First-principles data

Calculations on AsCsSe₂ in Cm, No. 8 with the learned potential PET-MAD, at its own relaxed structure and not DFT's yield a volume V after geometry optimisation with a machine-learned force field of 43.02 Å3/atom, a MLFF-predicted E_form after MLFF relaxation of -0.710 eV per atom and a MLIP energy above competing phases (MLIP-relaxed structures) of 51 meV atom⁻¹. In the lab, AsCsSe2 (Pbca) shows a volume of 34.04 Å³/atom (diffraction). With the learned potential PET-OMATPES, at its own relaxed structure and not DFT's, we obtain for BBeU in P6₃/mmc, No. 194 a volume V after geometry optimisation with a machine-learned force field of 12.40 Å3/atom, a MLFF-predicted E_form after MLFF relaxation of -0.098 eV per atom and a MLIP energy above competing phases (MLIP-relaxed structures) of 249 meV atom⁻¹. Calculations on GaHfTc₈ in R3m, No. 160 with the learned potential PET-MAD, at its own relaxed structure and not DFT's yield a volume V after geometry optimisation with a machine-learned force field of 14.96 Å3/atom, a MLFF-predicted E_form after MLFF relaxation of -0.101 eV per atom and a MLIP energy above competing phases (MLIP-relaxed structures) of 124 meV atom⁻¹. With the learned potential PET-OMATPES, at its own relaxed structure and not DFT's, we obtain for LaFe2AuAs2 in P4mm a volume V after geometry optimisation with a machine-learned force field of 19.12 Å3/atom, a MLFF-predicted E_form after MLFF relaxation of -0.522 eV per atom and a MLIP energy above competing phases (MLIP-relaxed structures) of 135 meV atom⁻¹. Calculations on Li₄S₁₁Zr₅ in R3̄m, No. 166 with the learned potential PET-MAD, at its own relaxed structure and not DFT's yield a volume V after geometry optimisation with a machine-learned force field of 20.39 Å3/atom, a MLFF-predicted E_form after MLFF relaxation of -1.666 eV per atom and a MLIP energy above competing phases (MLIP-relaxed structures) of 123 meV atom⁻¹. Calculations on ScCrNbO7 in R3 with the learned potential PET-OMATPES, at its own relaxed structure and not DFT's yield a volume V after geometry optimisation with a machine-learned force field of 19.72 Å3/atom, a MLFF-predicted E_form after MLFF relaxation of -2.550 eV per atom and a MLIP energy above competing phases (MLIP-relaxed structures) of 65 meV atom⁻¹. Calculations on K2NiAs2 in Cmcm with the learned potential PET-OMATPES, at its own relaxed structure and not DFT's yield a volume V after geometry optimisation with a machine-learned force field of 25.32 Å3/atom, a MLFF-predicted E_form after MLFF relaxation of -0.398 eV per atom and a MLIP energy above competing phases (MLIP-relaxed structures) of 171 meV atom⁻¹. Experimentally, it has a volume of 26.32 Å³/atom (diffraction). With the learned potential PET-MAD, at its own relaxed structure and not DFT's, we obtain for Au₄Hg₂Pb in R3̄m, No. 166 a volume V after geometry optimisation with a machine-learned force field of 21.73 Å3/atom, a MLFF-predicted E_form after MLFF relaxation of 0.011 eV per atom and a MLIP energy above competing phases (MLIP-relaxed structures) of 40 meV atom⁻¹. Calculations on GaNb₆Te in Pm3̄, No. 200 with the learned potential PET-MAD, at its own relaxed structure and not DFT's yield a volume V after geometry optimisation with a machine-learned force field of 17.79 Å3/atom, a MLFF-predicted E_form after MLFF relaxation of -0.280 eV per atom and a MLIP energy above competing phases (MLIP-relaxed structures) of -5 meV atom⁻¹. With the learned potential PET-MAD, at its own relaxed structure and not DFT's, we obtain for Ba₅PtTe₄ in I4/m, No. 87 a volume V after geometry optimisation with a machine-learned force field of 41.54 Å3/atom, a MLFF-predicted E_form after MLFF relaxation of -1.836 eV per atom and a MLIP energy above competing phases (MLIP-relaxed structures) of 82 meV atom⁻¹. Calculations on CuMn₂PSe in P6̄m2, No. 187 with the learned potential PET-OMATPES, at its own relaxed structure and not DFT's yield a volume V after geometry optimisation with a machine-learned force field of 17.19 Å3/atom, a MLFF-predicted E_form after MLFF relaxation of -0.507 eV per atom and a MLIP energy above competing phases (MLIP-relaxed structures) of 119 meV atom⁻¹. Calculations on Hg₃Li₄Sm in Ima2, No. 46 with the learned potential PET-OMat, at its own relaxed structure and not DFT's yield a volume V after geometry optimisation with a machine-learned force field of 20.30 Å3/atom, a MLFF-predicted E_form after MLFF relaxation of -0.303 eV per atom and a MLIP energy above competing phases (MLIP-relaxed structures) of 69 meV atom⁻¹. With the learned potential PET-MAD, at its own relaxed structure and not DFT's, we obtain for AcGeIn in I4₁md, No. 109 a volume V after geometry optimisation with a machine-learned force field of 28.46 Å3/atom, a MLFF-predicted E_form after MLFF relaxation of -0.550 eV per atom and a MLIP energy above competing phases (MLIP-relaxed structures) of 76 meV atom⁻¹. Calculations on Ag₂Th in I4/mmm, No. 139 with the learned potential PET-MAD, at its own relaxed structure and not DFT's yield a volume V after geometry optimisation with a machine-learned force field of 23.51 Å3/atom, a MLFF-predicted E_form after MLFF relaxation of -0.066 eV per atom and a MLIP energy above competing phases (MLIP-relaxed structures) of 111 meV atom⁻¹. In the lab, Ag2Th (P6/mmm) shows a volume of 22.65 Å³/atom (diffraction). With the learned potential PET-MAD, at its own relaxed structure and not DFT's, we obtain for NaPbSb in P63mc a volume V after geometry optimisation with a machine-learned force field of 32.31 Å3/atom, a MLFF-predicted E_form after MLFF relaxation of -0.341 eV per atom and a MLIP energy above competing phases (MLIP-relaxed structures) of -43 meV atom⁻¹. Calculations on sodium metaborate in Cmc2₁, No. 36 with the learned potential PET-MAD, at its own relaxed structure and not DFT's yield a volume V after geometry optimisation with a machine-learned force field of 12.70 Å3/atom, a MLFF-predicted E_form after MLFF relaxation of -2.402 eV per atom and a MLIP energy above competing phases (MLIP-relaxed structures) of 42 meV atom⁻¹. As measured, NaBO2 (R-3c) has a volume of 11.08 Å³/atom (diffraction) and a formation enthalpy of -977 kJ/mol (298 K).